DFT results

Q: What does r²SCAN give for Cs2LiAlH6 [Fm-3m]?
A: The hole effective mass (harmonic mean over directions) is 0.863 m₀ and the median photon energy of the optical transitions is 7.351 eV.

Q: What does HSE06 give for delafossite CuTaN2 [R-3m]?
A: The calculated band gap E_g is 1.52 eV.
Experiment gives it a band gap of 1.5 eV (delafossite, powder, diffuse reflectance).

Q: What does r²SCAN give for Sr2PdZn4Si3 [P-4m2]?
A: The electric field gradient V_zz at Sr is 1.47 ×10²¹ V/m², the quadrupole asymmetry parameter for strontium is 0.10, the modulus of the strontium nuclear quadrupole coupling e²Qq/h is 10.8 MHz, the highest-frequency Sr NQR line is 1.80 MHz, the electric field gradient V_zz at Pd is 8.33 ×10²¹ V/m² and the quadrupole asymmetry parameter for palladium is 0.00.

Task: estimate the HSE06 result for tetragonal CuSb₂Xe₄F₂₀ [I4̄, tetragonal].
Answer: calculated band gap E_g 4.51 eV